DFT results

Task: estimate the r2SCAN+rVV10 result for Pd2I5Br (space group C2).
Answer: total magnetic moment per atom 0.00 Bohr magnetons per atom

Q: What does LDA give for TiN on nitride planes Al·Al·Al·Al·Al·Al·Al·Al·Ga·Ga·Ga on GaN at −1% strain, In in channel plane 2 (remark: planes in order from the GaN)?
A: The sheet electron density is 14.0 10¹²/cm², the avg. barrier height is 1.99 eV, the buckling of the flattest nitride plane is 0.56 Å, the 2DEG depth is 3.50 Å and the subband level spacing ΔE$_{sub}$ is 0.929 eV.

Task: estimate the r2SCAN result for tetragonal Ni$_2$KTe$_2$ (space group I4/mmm, no. 139).
Answer: density ρ 5.69 g/cm3, energy relative to the most stable decomposition products 24 meV per atom, cohesive energy of the solid 3.40 eV atom⁻¹ and DOS(E$_F$) 0.34 per eV per atom

Task: estimate the Boltzmann equation in PET-MAD, on a structure that the potential relaxed and DFT didn't result for orthorhombic HfLi$_2$Rb$_2$Se$_4$ (space group C222, no. 21) (temperature: 300).
Answer: MLIP-BTE fraction of phonon thermal conductivity arising from intermode tunneling at room temperature 19 %, four-phonon scattering fraction for heat-carrying phonons at room temperature (BTE, MLIP) 20 % and phonon MFP at 50% of cumulative κ$_L$ at room temperature from the Boltzmann transport equation with an MLIP 7.9 nm

Q: What does r2SCAN with the coupling to phonons give for hexagonal CdLi$_2$B$_2$ (space group P$\bar{6}$m2, no. 187)?
A: The electronic heat capacity coefficient γ$_{el}$ (r2SCAN functional) is 3.12 mJ/(mol K²).

Task: estimate the PBE result for AlB2-type TaB2 (space group P6/mmm).
Answer: in-plane ρλ product 5.775 10⁻¹⁶ Ω m² and ρλ along the c-axis 5.545 10⁻¹⁶ Ω m²

Task: estimate the r2SCAN result for KSbO3 (space group Pm-3m).
Answer: density ρ 5.57 g/cm3, cohesive energy of the solid 4.08 eV atom⁻¹ and DOS(E$_F$) 0.035 per eV per atom

Task: estimate the r2SCAN+rVV10 result for monoclinic BiGd$_4$O$_4$Br (space group C2/m, no. 12).
Answer: total magnetic moment per atom 0.00 Bohr magnetons per atom

Task: estimate the optB86b-vdW result for monoclinic WTeSe (space group C2/m, no. 12).
Answer: density ρ 9.25 g/cm3, energy relative to the most stable decomposition products 78 meV per atom and DOS(E$_F$) 0.08 per eV per atom

Q: What does PBEsol give for cubic CdMg$_2$ (space group Fm$\bar{3}$m, no. 225)?
A: The room-temperature resistivity is 6.3 uOhm cm.

Task: estimate the r2SCANh result for HfW2O8 (space group C2).
Answer: total magnetic moment per atom 0.00 Bohr magnetons per atom

Task: estimate the PBEsol result for tetragonal AgCo$_2$Al (space group P4/mmm, no. 123).
Answer: polycrystalline longitudinal sound velocity 5.623 km/s, speed of sound (shear waves, polycrystal) 2.853 km/s and Θ$_D$ (elastic) 409.5 K

Measurements on RuTi (Pm-3m) find a volume of 14.47 Å³/atom (diffraction).
Task: estimate the PET-OMAD-S (machine-learned potential) result for rhombohedral RuTi (space group R$\bar{3}$m, no. 166).
Answer: average volume per atom 14.1 Å^3/atom

As measured, ZnSe (F-43m) has an electron mass of 0.16 m_e (cubic).
Task: estimate the PBEsol result for zinc-blende ZnSe (space group F-43m).
Answer: m$_e$* 0.09 m_e

Q: What does r2SCAN give for monoclinic WCrO$_4$ (space group P2/c, no. 13)?
A: The density ρ is 7.83 g/cm3, the cohesive energy of the solid is 6.07 eV atom⁻¹ and the DOS(E$_F$) is 0.25 per eV per atom.

Q: What does r2SCAN give for a neutral Ca vacancy ($\mathrm{V_{Ca}}$) in monoclinic monocalcium aluminate (CaAl$_2$O$_4$) (space group P2$_1$/m, no. 11)?
A: The vacancy-induced change in total magnetic moment is 0.00 Bohr magnetons.

Q: What does LDA give for rhombohedral AlGa$_2$InO$_6$ (space group R3, no. 146) (biaxially strained by +1.2% in the (0001) plane)?
A: The computed direct band gap is 2.641 eV.

Q: What does r2SCAN give for a neutral As interstitial in InGaAs2 (space group P3m1) (36-atom cell) (remark: doubtful: the moment doesn't fit the electron count, so bands are partly filled on this k-mesh)?
A: The M$_{tot}$ per cell is 0.751 Bohr magnetons and the largest on-site spin moment is 0.134 Bohr magnetons.

Q: What does r2SCAN give for tetragonal SnNi$_2$Y$_2$ (space group P4/mbm, no. 127) (nonmagnetic calculation)?
A: The bulk modulus B is 92 GPa.

In the lab, unstrained SrSe (NaCl type, Fm-3m) shows a smallest direct gap of 4.47 eV (single crystal, 2 K, direct gap at X point).
Task: estimate the r2SCAN result for rock-salt strontium selenide (space group Fm$\bar{3}$m, no. 225) (biaxially strained by -1.5% in the (001) plane).
Answer: computed direct band gap 3.199 eV

Q: What does r2SCAN give for tetragonal Pd$_5$SiBi (space group P4/mmm, no. 123)?
A: The density ρ is 11.14 g/cm3, the energy relative to the most stable decomposition products is 3 meV per atom, the cohesive energy of the solid is 4.38 eV atom⁻¹ and the DOS(E$_F$) is 0.38 per eV per atom.

Q: What does r2SCAN+rVV10 give for Rb2UHfSe6 (space group Fm-3m)?
A: The highest magnetic moment on any atom is 1.26 Bohr magnetons, the net magnetization is 0.00 T, the spin polarization ratio at the Fermi energy (absolute value) is 0.0 % and the energy of the lowest non-ferromagnetic order relative to the ferromagnetic state is -7 meV per magnetic atom.

Q: What does PBEsol give for BAlP2 (space group P-4m2)?
A: The directional harmonic mean hole mass ⟨1/m$_h$*⟩⁻¹ is 0.313 m_e.

Task: estimate the evGW0 from PBE result for rhombohedral MgAgF$_3$ (space group R$\bar{3}$, no. 148).
Answer: smallest direct gap from eigenvalue self-consistent GW0 5.78 eV